Within HSE, C4H3NO4S4 (space group P21/c) is found to have a calculated minimum direct energy gap of 2.24 eV and a calculated E_g (with SOC) of 2.01 eV.

Bi2MgO6 (space group P42/mnm) was studied in HSE, where its calculated minimum direct energy gap equals 1.09 eV. Experimentally, it has a band gap of 1.61 eV (trirutile).

tetragonal TlInSe2 (space group I4/mcm) (on the r2SCAN+rVV10 structure) was studied in B3LYP, where its calculated minimum direct energy gap equals 1.59 eV. When TlInSe2 (I4/mcm) is measured, the smallest direct gap is 1.36 eV (TlSe type, single crystal, forbidden direct transition fit, optical absorption).

SrTi3O7 (space group P21/m) was studied in HSE, where its calculated minimum direct energy gap equals 4.57 eV, its density equals 4.27 g cm⁻³ and its E_hull (compound itself excluded from the hull) equals 4 meV atom⁻¹.

Sr3CoTa2O9 (space group P-3m1) was studied in HSE, where its calculated minimum direct energy gap equals 3.61 eV and its calculated E_g (with SOC) equals 3.39 eV.

MgGa2GeN4 (space group I-42m) was studied in HSE, where its calculated minimum direct energy gap equals 3.43 eV and its calculated E_g (with SOC) equals 3.43 eV.

Within HSE, C12H8Br2N4Ni (space group Pnnm) is found to have a calculated minimum direct energy gap of 3.06 eV.

B1 strontium oxide was studied in HSE, where its calculated minimum direct energy gap equals 4.89 eV and its calculated E_g (with SOC) equals 4.77 eV. In the lab, it shows a smallest direct gap of 5.79 eV (at X, at an unstated temperature, by optical measurements, on a single crystal) and a band gap of 5.8 eV.

Within HSE, Cu5(NH3)4(CN)6 (space group P21/c) is found to have a calculated minimum direct energy gap of 3.05 eV.

SiH3F (space group P21/c) was studied in HSE, where its calculated minimum direct energy gap equals 7.39 eV and its calculated E_g (with SOC) equals 7.23 eV.

Within HSE, FeMo2Se4 (space group P-1) is found to have a calculated minimum direct energy gap of 0.98 eV and a calculated E_g (with SOC) of 0.93 eV.

Within HSE, TiRhBi (space group F-43m) is found to have a calculated minimum direct energy gap of 2.06 eV.